Computed values

According to PBE+D3, cubic K3Bi (remark: doubtful: the gap is so narrow that the bands may be inverted) has a conduction-band effective mass of 0.05 m0.
At the PBEsol level, HgZn2SeTe2 [I-4m2] (remark: doubtful: the gap is so narrow that the bands may be inverted) shows a conduction-band effective mass of 0.03 m0.
According to GLLB-SC, sphalerite-type CdSe (under biaxial strain of +1% in the (001) plane) has a conduction-band effective mass of 0.10 m0. When CdSe (F-43m) is measured, the electron mass is 0.119 m_e (film, doped, 10.5 nm, 4.2 K, cyclotron resonance).
At the LDA level, GaAl3As4 [Cm, no. 8] shows a conduction-band effective mass of 0.13 m0.
According to PBE+D3(BJ), ZnSiN2 [R3m, no. 160] (under biaxial strain of +1.5% in the (0001) plane) has a conduction-band effective mass of 0.21 m0.
At the PBE level, HgGa2Te4 [I-4, no. 82] (in the unit cell of HgIn2Te4) shows a conduction-band effective mass of 0.07 m0.
At the LAK level, Sc3AlN4 [I4/mmm, no. 139] (under biaxial strain of +0.5% in the (001) plane) shows a conduction-band effective mass of 0.31 m0.
At the WC level, wurtzite AlN [P6_3mc, no. 186] (under biaxial strain of -1% in the (0001) plane) shows a conduction-band effective mass of 0.30 m0.